Computed values

| Compound | Symmetry | System | experiment | Functional | Remark | Result |
|---|---|---|---|---|---|---|
| NaSrCu | Cmcm | - | - | r2SCAN, quasi-harmonic to first order, at constant pressure, with the electrons' part, if any | - | heat capacity at constant pressure at 300 K by r2SCAN 76.2 J/(mol K) |
| Al2BiLaO6 | R3 | - | - | a learned potential, harmonic, at constant volume, on a structure that the potential relaxed and DFT didn't | - | harmonic heat capacity at 298 K by a learned potential 186 J/(mol K) |
| V3Se4 | C2/m | - | - | r2SCAN | - | vibrational entropy (50 K) 15.4 J/(mol K); vibrational entropy (100 K) 63.7 J/(mol K); vibrational entropy (200 K) 153.3 J/(mol K); vibrational entropy (298 K) 216.3 J/(mol K); vibrational entropy (600 K) 333.9 J/(mol K); vibrational entropy (1000 K) 422.1 J/(mol K) |
| AlGa2La3 | P4/mmm | - | - | r2SCAN | - | energy above hull 75 meV/atom; cohesive energy 4.05 eV/atom; states at Fermi level 0.36 per eV per atom; unenhanced Sommerfeld coefficient 5.16 mJ/(mol K²); density 5.95 g/cm³ |
| LiMo3N4 | R3m | - | - | r2SCAN, harmonic | - | ratio of the lowest phonon gap's upper edge to its lower (1 if there is no gap) by r2SCAN 1.02; zero-point energy by r2SCAN 75.8 meV per atom; vibrational entropy at 298 K by r2SCAN 115.2 J/(mol K) |
| AuScZn | Immm | - | - | r2SCAN | - | cohesive energy 3.62 eV/atom; states at Fermi level 0.42 per eV per atom; unenhanced Sommerfeld coefficient 2.94 mJ/(mol K²); density 9.56 g/cm³; formation energy with spin-orbit coupling -0.668 eV/atom |
| FeB-type HfSi | - | - | volume = 16.97 Å³/atom (diffraction), density = 10.27 g/cm³ (FeB type) | r2SCAN | - | volume at 300 K 17.07 Å³/atom; density at 300 K 10.05 g/cm³; static bulk modulus 158 GPa; bulk modulus at 0 K 156 GPa; bulk modulus at 300 K 154 GPa; heat capacity at constant pressure at 300 K 44.8 J/(mol K) |
| BaNiSn3 | I4mm | +2% equibiaxial strain in (001) | - | PBEsol+DMFT | - | electronic heat capacity coefficient γ 5.055 mJ/(mol K²) |
| Cu2GeS2Te2Zn | C2 | - | - | r2SCAN | - | isochoric heat capacity (50 K) 67.2 J/(mol K); isochoric heat capacity (100 K) 128.0 J/(mol K); isochoric heat capacity (200 K) 173.6 J/(mol K); isochoric heat capacity (298 K) 187.2 J/(mol K); isochoric heat capacity (600 K) 196.0 J/(mol K); isochoric heat capacity (1000 K) 198.4 J/(mol K) |
| Eu2O7Sn2 pyrochlore | - | - | - | r2SCAN | - | vibrational entropy (50 K) 14 J/(mol K); vibrational entropy (100 K) 57 J/(mol K); vibrational entropy (200 K) 150 J/(mol K); vibrational entropy (298 K) 228 J/(mol K); vibrational entropy (600 K) 396 J/(mol K); vibrational entropy (1000 K) 530 J/(mol K) |
| Hf6MnPt2 | Amm2 | - | - | r2SCAN | - | energy above hull 122 meV/atom; cohesive energy 6.34 eV/atom; states at Fermi level 0.99 per eV per atom; unenhanced Sommerfeld coefficient 20.97 mJ/(mol K²); density 14.6 g/cm³; formation energy with spin-orbit coupling -0.480 eV/atom |
| PtCu2Al4 | Cmmm | - | - | PBEsol | - | lowest optical phonon at the zone centre (negative if imaginary) 93.52 cm⁻¹; mean linear thermal expansion coefficient at 300 K 12.26 10⁻⁶/K; mean Grüneisen parameter at 300 K 1.941; heat capacity at constant pressure at 300 K 162.96 J/(mol K); entropy at 298.15 K 204.12 J/(mol K) |
| amorphous Si0.839C0.161:H (13 at.% H, 2.281 g/cc) | - | - | - | r2SCAN+rVV10 | a learned potential made the glass | vibrational entropy at 300 K 1.92 k_B per atom; zero-point energy 88.9 meV/atom |
| Mo3Au2 | I4/mmm | on the lattice of Ta3Au2 | - | PBEsol+DMFT | - | electronic heat capacity coefficient γ 8.660 mJ/(mol K²) |
| AuB2Ca3Pd9 | P-3m1 | - | - | r2SCAN | - | energy above hull 94 meV/atom; cohesive energy 4.48 eV/atom; states at Fermi level 0.27 per eV per atom; unenhanced Sommerfeld coefficient 9.6 mJ/(mol K²); density 8.16 g/cm³; formation energy with spin-orbit coupling -0.550 eV/atom |
| Ba7O21Ta4Ti2 | R-3m | - | - | r2SCAN | - | isochoric heat capacity (50 K) 143 J/(mol K); isochoric heat capacity (100 K) 337 J/(mol K); isochoric heat capacity (200 K) 568 J/(mol K); isochoric heat capacity (298 K) 680 J/(mol K); isochoric heat capacity (600 K) 796 J/(mol K); isochoric heat capacity (1000 K) 830 J/(mol K) |
| NiScZn | P-62m | - | - | r2SCAN | - | energy above hull 36 meV/atom; cohesive energy 3.83 eV/atom; states at Fermi level 0.78 per eV per atom; unenhanced Sommerfeld coefficient 5.49 mJ/(mol K²); density 6.10 g/cm³ |
| Zr3Tc | Immm | - | - | r2SCAN | - | energy above hull 4 meV/atom; cohesive energy 6.07 eV/atom; states at Fermi level 0.84 per eV per atom; unenhanced Sommerfeld coefficient 7.92 mJ/(mol K²); density 7.49 g/cm³ |
| La3Y3ScSe8 | R-3m | - | - | r2SCAN+rVV10 | - | energy above hull 22 meV/atom; cohesive energy 5.60 eV/atom; states at Fermi level 0.45 per eV per atom; unenhanced Sommerfeld coefficient 15.9 mJ/(mol K²); density 5.62 g/cm³ |
| Ga3LaNi | I-4m2 | - | - | PBEsol+DMFT | - | electronic heat capacity coefficient γ 6.430 mJ/(mol K²) |
| InMg3Sn2 | C2/c | - | - | r2SCAN | - | energy above hull 125 meV/atom; cohesive energy 2.41 eV/atom; states at Fermi level 0.32 per eV per atom; unenhanced Sommerfeld coefficient 4.50 mJ/(mol K²); density 4.87 g/cm³; formation energy with spin-orbit coupling -0.071 eV/atom |
| AgNi2Si | I4/mcm | - | - | PBEsol+DMFT | - | electronic heat capacity coefficient γ 5.016 mJ/(mol K²) |
| FePt6Sn | P4/mmm | - | - | r2SCAN | - | energy above hull 8 meV/atom; cohesive energy 5.59 eV/atom; states at Fermi level 0.49 per eV per atom; unenhanced Sommerfeld coefficient 9.28 mJ/(mol K²); density 18.02 g/cm³; formation energy with spin-orbit coupling -0.308 eV/atom |
| Pd9PtZn2 | P4/mmm | - | - | r2SCAN | - | energy above hull 23 meV/atom; cohesive energy 4.03 eV/atom; states at Fermi level 1.22 per eV per atom; unenhanced Sommerfeld coefficient 34.4 mJ/(mol K²); density 12.12 g/cm³; formation energy with spin-orbit coupling -0.233 eV/atom |
| Al9Rh3Zr2 | C2/c | - | - | r2SCAN | - | energy above hull 0.0 meV/atom; cohesive energy 5.15 eV/atom; states at Fermi level 0.14 per eV per atom; unenhanced Sommerfeld coefficient 4.6 mJ/(mol K²); density 5.55 g/cm³ |
| La2Be2SiO7 | P-421m | - | - | r2SCAN, quasi-harmonic to first order, at constant pressure, with the electrons' part, if any | - | heat capacity at constant pressure at 300 K by r2SCAN 208 J/(mol K) |
| O12Pt2Sm5 | C2/m | - | - | r2SCAN | - | energy above hull 4 meV/atom; states at Fermi level 0.29 per eV per atom; unenhanced Sommerfeld coefficient 13.1 mJ/(mol K²); density 8.26 g/cm³; net moment without 4f moments 1 μB per formula unit; formation energy with spin-orbit coupling -2.736 eV/atom |
| Li4FeSi2O7 | Cc | - | - | a learned potential, harmonic, on a structure that the potential relaxed and DFT didn't | - | ratio of the lowest phonon gap's upper edge to its lower (1 if there is no gap) by a learned potential 1.12; zero-point energy by a learned potential 87.2 meV per atom; vibrational entropy at 298 K by a learned potential 196 J/(mol K) |
| Ba4In2S5Te2 | P4/mbm | - | - | r2SCAN+rVV10 | - | isochoric heat capacity (50 K) 139 J/(mol K); isochoric heat capacity (100 K) 235 J/(mol K); isochoric heat capacity (200 K) 294 J/(mol K); isochoric heat capacity (298 K) 309 J/(mol K); isochoric heat capacity (600 K) 320 J/(mol K); isochoric heat capacity (1000 K) 322 J/(mol K) |
| Al2BaMgZn | Imm2 | - | - | r2SCAN | - | energy above hull 18 meV/atom; cohesive energy 2.71 eV/atom; states at Fermi level 0.42 per eV per atom; unenhanced Sommerfeld coefficient 4.90 mJ/(mol K²); density 3.80 g/cm³ |
| AgCu2PS4 | Pmn21 | - | - | r2SCAN | - | vibrational entropy (50 K) 36.0 J/(mol K); vibrational entropy (100 K) 91.2 J/(mol K); vibrational entropy (200 K) 183.2 J/(mol K); vibrational entropy (298 K) 250.4 J/(mol K); vibrational entropy (600 K) 381.6 J/(mol K); vibrational entropy (1000 K) 481.6 J/(mol K) |
| BPRu2Y | Cmcm | - | - | PBEsol+DMFT | - | electronic heat capacity coefficient γ 5.365 mJ/(mol K²) |